First-principles data

1. AgIrBr4 (C2/m): HSE06 hybrid DFT calculated single-layer band gap 1.87 eV
2. Al2Ga3Y (P-3m1, No. 164): MACE-MPA-0 (machine-learned potential) formation enthalpy -0.31 eV per atom
3. Cs2EuO2 (P-3m1, No. 164): r2SCAN meta-GGA (remark: the magnetic order is undecided) maximum atomic magnetic moment μ_max 6.40 μ_B, magnetisation μ0M 0.51 T, magnitude of the spin polarisation P at the Fermi energy 86 %, E(lowest non-FM order) − E(FM) 0.0 meV per magnetic atom
4. AsF5Sr (Pbcm, No. 57): r2SCAN meta-GGA EFG tensor eigenvalue Vzz for Sr 0.60 ×10²¹ V/m², asymmetry parameter of the electric field gradient at Sr 0.80, Sr quadrupolar coupling magnitude 4.44 MHz, highest nuclear quadrupole resonance frequency of strontium 0.700 MHz, EFG tensor eigenvalue Vzz for As -20.0 ×10²¹ V/m², asymmetry parameter of the electric field gradient at As 0.11
5. Mg2Au3Zn4 (C2/m): r2SCAN meta-GGA interband imaginary permittivity ε″ at 3 eV 10, interband imaginary permittivity ε″ at 5 eV 3.3
6. Ba3CoO9Ru2 (Cmcm, No. 63): r2SCAN+U E_hull 0.0 meV per atom, D_calc 6.63 g/cm3
7. Ca2Cu2O2S2Zn (I4/mmm, No. 139), +3% equibiaxial strain in (100), other strain components zero: r2SCAN meta-GGA mean nearest-neighbor separation 2.280 Å, min. O–1NN distance 1.959 Å, longest O bond length in the first coordination shell 2.018 Å
8. La2Ni2GeSi (P-6m2): r2SCAN meta-GGA second-order elastic constant C11 141 GPa, second-order elastic constant C12 92.8 GPa, second-order elastic constant C13 62.5 GPa, second-order elastic constant C33 133 GPa, second-order elastic constant C44 32.4 GPa
9. GdO8RbS2 (P2/c, No. 13): HSE06 hybrid DFT calculated direct band gap 7.56 eV
10. tetragonal CuAlS2(101) deposited on monoclinic In2Ge2O7(010): r2SCAN+rVV10 work of interfacial separation 1.09 J/m2, shortest interatomic distance across the interface 1.76 Å, interface dipole (ID) 0.456 eV
11. non-crystalline Si–Ti–Ca–B–O (19.9 at.% Si, 7.4 at.% Ti, 4.6 at.% Ca, 3.5 at.% B and 64.5 at.% O): r2SCAN+rVV10 (remark: a learned potential made the glass) harmonic vibrational heat capacity per unit mass at 500 K 0.927 J/(g K), harmonic vibrational heat capacity per unit mass at 600 K 0.981 J/(g K)
12. Sn3GeO8 (Immm), holes: PBEsol on HSE06 bands energy of the highest-frequency phonon mode 98 meV
13. Ag3F6Na3O6W2 (R-3, No. 148), O_F center: r2SCAN with HSE06 band edges (remark: further charges may be stable) ZPL position for electron capture by a center of charge 0 2.74 eV, structural relaxation energy after a defect of charge 0 captures an electron 0.77 eV, mean phonon energy Eph for capture of an electron by the 0 charge state 57 meV, configuration-coordinate crossing-point barrier for electron capture by the 0 charge state 1.27 eV, emission peak energy for radiative electron capture in charge state 0 1.97 eV, photoluminescence linewidth at 300 K for recombination of a conduction-band electron with the defect in charge state 0 0.55 eV
14. zincblende CdTe: optB88-vdW (remark: without LO-TO splitting) highest phonon wavenumber at q = 0 (without LO–TO splitting) 135 cm⁻¹; vs experiment: highest zone-centre phonon 141 cm⁻¹ (Raman scattering)
15. V2AlC MAX phase (P63/mmc): DFT (PBEsol) density of states within about 0.2 eV of the Fermi energy 0.553 states/eV per atom
16. Ca2F7In (P21/c, No. 14): r2SCAN meta-GGA number of electrons in occupied 5s states per In atom 0.4, occupied In 5s band centre relative to the VBM -4.10 eV, number of electrons in occupied 5p states per In atom 0.5, occupied In 5p band centre relative to the VBM -2.56 eV, number of electrons in occupied 2p states per F atom 5.7, occupied F 2p band centre relative to the VBM -1.37 eV
17. Mg4O5V (R-3m, No. 166): r2SCAN meta-GGA maximum atomic magnetic moment μ_max 2.09 μ_B, magnetisation μ0M 0.00 T, E(lowest non-FM order) − E(FM) -368 meV per magnetic atom
18. Cr2VW (P4/mmm, No. 123): r2SCAN meta-GGA D_calc 10.6 g/cm3
19. Cl2I2Ta (Immm, No. 71), S_Cl center, at the chemical potentials of the host's decomposition phases: r2SCAN+rVV10 with HSE06 band edges ΔEf(q = +1) with the Fermi energy at the VBM 1.11 eV, ΔEf(q = 0) with the Fermi energy at the VBM 1.64 eV, ΔEf(q = -1) with the Fermi energy at the VBM 2.80 eV
20. BaCs2F8Np (I-4m2, No. 119): r2SCAN+U E_hull 25 meV per atom, D_calc 5.40 g/cm3
21. CrInTe2 (P-3m1, No. 164): r2SCAN+SOC Te orbital magnetic moment (spin quantization axis along c) 0.010 μ_B
22. Nb2S9 (P-1, No. 2), at a temperature of 300 K: r2SCAN+rVV10 κL along a 2.6 W m⁻¹ K⁻¹, κph ∥ b 2.2 W m⁻¹ K⁻¹, lattice thermal conductivity along [001] 2.2 W m⁻¹ K⁻¹
23. NaCl-type NdSb(100) deposited on rock-salt CdO(100): r2SCAN+rVV10 (remark: this method failed a lab check: work of separation) work of interfacial separation 1.31 J/m2
24. CN4Ta3Ti2 (P-6m2, No. 187), fixed Ta3V2CN4 cell: DFT (PBEsol) calculated band gap 0.00 eV
25. Al4As2O9 (Pbam, No. 55), hole-type charge carriers: HSE06+SOC peak thermoelectric power factor per relaxation time at 300 K 17 ×10¹⁰ W/(m K² s), peak thermoelectric power factor per relaxation time at 600 K 32 ×10¹⁰ W/(m K² s), peak thermoelectric power factor per relaxation time at 900 K 37 ×10¹⁰ W/(m K² s)
26. baddeleyite O2Ti, hole-type charge carriers: r2SCAN+SOC peak thermoelectric power factor per relaxation time at 300 K 21 ×10¹⁰ W/(m K² s), peak thermoelectric power factor per relaxation time at 600 K 45 ×10¹⁰ W/(m K² s), peak thermoelectric power factor per relaxation time at 900 K 62 ×10¹⁰ W/(m K² s)
27. SbY5Zn2 (I4/mcm, No. 140): r2SCAN meta-GGA dNN(Y–Zn) 3.00 Å, dNN(Y–Sb) 3.21 Å
28. Ag3Ga6Zn2 (R-3m, No. 166): r2SCAN meta-GGA worst-axis ρ0λ 16.0 ×10⁻¹⁶ Ω m²
29. Ba4In2O7 (Cmcm, No. 63): HSE06 hybrid DFT calculated band gap 2.89 eV
30. CS3Zr3 (P21/m, No. 11): r2SCAN meta-GGA plasma energy 2.31 eV, rms electron group velocity at EF 4.16 ×10⁵ m/s, electrical resistivity times electron MFP 42.1 ×10⁻¹⁶ Ω m², minimum unscreened plasma frequency 1.08 eV, maximum plasma energy ħω_p 3.61 eV, ρλ along the most favorable axis 18.1 ×10⁻¹⁶ Ω m²
31. P4V (C2/c, No. 15): r2SCAN meta-GGA electron effective mass along a direction 5° from [100] 0.50 mₑ, electron effective mass at 5° from the normal to the ab plane 1.1 mₑ, electron effective mass along the b axis 3.9 mₑ
32. BBa2Cl17Zr6 (I4/m, No. 87), at a temperature of 300 K: r2SCAN+rVV10 κL along a 0.63 W m⁻¹ K⁻¹, κph ∥ b 0.63 W m⁻¹ K⁻¹, lattice thermal conductivity along [001] 0.79 W m⁻¹ K⁻¹